Computed values

Formula & Space group & Case & Method & Remark & Result & observed \\
\hline
Ba$_{2}$ZrSeS$_{3}$ & Immm & - & r2SCAN+rVV10 shifted to the HSE06 gap & - & zero-frequency electronic refractive index 2.58; ion-clamped dielectric constant 6.67; RI at 589 nm 2.90; long-wavelength birefringence 0.082; 589 nm birefringence 0.140; direct-transition absorption onset at α = 1 × 10⁴ cm⁻¹ 1.46 eV & - \\
Mg2SiO4 & Fd-3m & - & GGA-PBEsol & - & unit cell dimension a 8.077 angstrom; theoretical density 3.547 g/cm3; average distance from each atom to its closest neighbor 1.785 angstrom & a = 8.063 Å (diffraction), density = 3.548 g/cm³ (γ-spinel) \\
Sc2Ru5GaB2 & P4/mbm & - & r²SCAN & - & interband part of Im ε(ω) at a photon energy of 0.5 eV 86; interband part of Im ε(ω) at a photon energy of 0.75 eV 51; interband part of Im ε(ω) at a photon energy of 1 eV 45; interband part of Im ε(ω) at a photon energy of 1.25 eV 21; interband part of Im ε(ω) at a photon energy of 1.5 eV 16; interband part of Im ε(ω) at a photon energy of 2 eV 12 & - \\
FeVTe3 & P21/m & - & r2SCAN+rVV10 & - & C$_{44}$ 23.2 GPa; C$_{55}$ 17.9 GPa; C$_{66}$ 12.7 GPa; C$_{15}$ -4.2 GPa; C$_{25}$ 0.2 GPa; C$_{35}$ -14.3 GPa & - \\
GeSnS2 & Amm2 & - & r2SCAN+rVV10 & - & lowest zone-centre optic mode frequency (negative when imaginary) -155.8 cm^-1 & - \\
Ba$_{4}$Bi$_{2}$O & P2$_{1}$/m & - & r2SCAN+rVV10 & - & volume 38.9 Å3/atom & - \\
F7 K2 Ni2 Rb1 & I4/mmm & - & r2SCAN+U & - & ΔE$_{f}$ -2.72 eV per atom & - \\
α-aluminum(III) oxide & R-3c & $\mathrm{N_{O}}$–$\mathrm{Ga_{Al}}$ & r²SCAN & - & triple donor level (2+/3+) above E$_{v}$ -0.07 eV; double donor level (+/2+) above E$_{v}$ 0.14 eV; donor level (0/+) above E$_{v}$ 0.58 eV; acceptor ionization energy (-/0) 2.01 eV & - \\
ordered GaSe$_{0.2}$S$_{0.8}$ & Immm & - & LDA & doubtful: it includes the strain energy of another functional's geometry & ΔE$_{f}$ -0.52 eV per atom & - \\
TiPd$_{4}$In$_{3}$ & P4/mmm & - & r²SCAN & - & λ$_{dip}$ (reflectance) 410 nm; dip reflectance 47 % & - \\
Y2Rh2Ir3B4 & Fmmm & - & r²SCAN & - & C$_{11}$ 428 GPa; C$_{12}$ 119 GPa; C$_{13}$ 116 GPa; C$_{22}$ 351 GPa; C$_{23}$ 156 GPa; C$_{33}$ 414 GPa & - \\
Zr10CoBi6 & P-31m & - & r²SCAN & - & volume 22.9 Å3/atom & - \\
ZrPtCu$_{2}$ & P4/mmm & - & SCAN & doubtful & mean Fermi velocity ⟨v$_{F}$⟩ 3.034 10⁵ m/s & - \\
Ca$_{3}$MnO$_{4}$ & Pmmm & - & r2SCAN+U & - & mean Bader atomic volume of calcium 11.3 Å^3; mean Bader atomic volume of manganese 11.0 Å^3; mean Bader atomic volume of oxygen 14.9 Å^3 & - \\
TiNi$_{4}$Au & F-43m & - & r²SCAN & metallic, and in good metals electrons carry most of the heat & bulk-to-shear modulus ratio 2.15; longitudinal acoustic velocity 5.60 km s⁻¹; sound velocity v$_{T}$ (shear mode) 3.00 km s⁻¹; mean sound speed 3.35 km s⁻¹; characteristic Debye temperature Θ 433 K; κ$_{min}$ 1.2 W m-1 K-1 & - \\
Na$_{4}$CoO$_{4}$ & P-1 & - & r2SCAN+U shifted to the HSE06 gap & - & direct-transition absorption onset at α = 1 × 10⁴ cm⁻¹ 3.35 eV; calculated absorption threshold measured from the band-gap energy 0.11 eV; direct-transition absorption onset at α = 10 × 10⁴ cm⁻¹ 3.52 eV; direct optical absorption coefficient α at λ = 589 nm 0.00 per μm; theoretical maximum power conversion efficiency of a 0.5 μm thick solar cell from direct absorption 2.0 % & - \\
MgCdSn4O6 & Pm & - & r2SCAN+D3(BJ) & - & ΔE$_{f}$ -1.53 eV per atom & - \\
Ag2HgSnTe2Se2 & C2, No. 5 & - & r2SCAN+SOC & The undoped crystal's own electrons and holes change the coefficient by 10 μV/K or more up to 10¹⁹ per cm³ at 300 K, up to 10¹⁹ at 600 K and up to 10²⁰ at 900 K, and the second set's often at heavier doping and lower temperature too. Those values, of which some even have their sign reversed, hang on the gap, and on giving electrons and holes the same relaxation time. r2SCAN usually makes a gap too narrow. HSE06 gives these bands a gap of 0.32 eV & Seebeck coefficient S of the undoped material at room temperature -96 μV/K; Seebeck coefficient S of the undoped material at 600 K -83 μV/K; Seebeck coefficient S of the undoped material at 900 K -91 μV/K & - \\
NiFeCrO4 & Imma & - & r²SCAN & - & magnetic moment per atom 0.00 μ_B/atom & NiFeCrO4 (spinel, Fd-3m): saturation moment per atom = 0.086 μB \\
RuO$_{2}$(100) (P4$_{2}$/mnm) grown on ZnGeP$_{2}$(110) (I-42d) & - & - & r2SCAN+rVV10 & this method failed a lab check: work of separation & ideal work of separation (W$_{sep}$) 1.62 J/m^2 & - \\
Rb$_{2}$LaBiTe$_{4}$ & P2/m & under an applied pressure of 1 GPa & r²SCAN & - & polycrystalline transverse sound velocity 1.734 km s⁻¹; elastic-constant Debye temperature T$_{D}$ 169.5 K & - \\
Ca2CrF6 & P42/mnm & - & r2SCAN+U shifted to the HSE06 gap & - & ordinary refractive index at 589 nm 1.45; n$_{c}$(589 nm) 1.46 & - \\
Mg$_{2}$Ni$_{9}$O$_{13}$ & C2/m & - & HSE06 & - & calculated bandgap energy 0.00 eV & - \\
Nb5B2P & Fmmm & Bi substituting for P, 1 in 4 & GGA-PBEsol & - & ΔE$_{sub}$ 4.41 eV & - \\
MgCoGa$_{2}$ & P2$_{1}$/c & - & r²SCAN & - & bare plasma frequency ω$_{pl}$ 0.87 eV; root mean square (RMS) electron velocity on the Fermi surface 1.91 ×10⁵ m/s; ρ$_{0λ}$ product 140 ×10⁻¹⁶ Ω m²; minimum plasma frequency 0.78 eV; largest intraband plasma frequency 1.00 eV; ρλ along the most favorable axis 110 ×10⁻¹⁶ Ω m² & - \\
MoRhSi & Pnma & - & r²SCAN & - & elastic shear modulus 117 GPa; tensile modulus 305 GPa; Poisson's ratio 0.30; theoretical density 9.01 g/cm3; hydrostatic bulk modulus 248 GPa; universal elastic anisotropy index 0.42 & - \\
AgIn3As2S2 & P-4m2 & at 300 K & r2SCAN+rVV10 & - & upper cut-off frequency enclosing 50% of the integrated spectral thermal conductivity κ(ω) for 100 nm grains 53 cm^-1; upper cut-off frequency enclosing 90% of the integrated spectral thermal conductivity κ(ω) for 100 nm grains 131 cm^-1 & - \\
Gd$_{2}$La$_{2}$O$_{3}$N & Pm & - & GGA-PBEsol & doubtful: the cell and its end members may not have kept one structure & formation energy referenced to the R-3m phases of GdLaO$_{2}$ and GdLaN$_{2}$ -57.09 meV atom⁻¹ & - \\
Sr$_{8}$PtSi$_{2}$O$_{14}$ & C2 & $\mathrm{Sr_{Pt}}$, Δμ at the growth limit of lowest defect ΔH$_{f}$ & r2SCAN with HSE06 band edges & further charges may be stable & formation energy at the VBM for charge state 0 4.62 eV; formation energy at the VBM for charge state -1 5.09 eV; formation energy at the VBM for charge state -2 6.57 eV & - \\
YScPTe & R3m & - & r²SCAN & - & VLT (10 nm film) 44 %; hyperbolic bandwidth 0.48 eV; interband ε$_{2}$ averaged over 800–2500 nm 3.4 & - \\
ordered Na$_{0.8}$Li$_{0.2}$I & R-3m & - & r²SCAN & - & m$_{e}$* 0.29 m₀ & - \\
lanthanum scandium oxide & R3c & - & PBE0 & - & volume 13.3 Å3/atom & LaScO3 (Pnma): volume = 13.31 Å³/atom (diffraction) \\